The element gadolinium (Gd) has an electron affinity of 0.21 eV.

For zirconium (Zr), the electron affinity is 0.43 eV.

The electron affinity of cerium (Ce) is 0.60 eV.

What is the electron affinity of ytterbium (Yb)? It is zero or negative, since the atom doesn't bind an extra electron.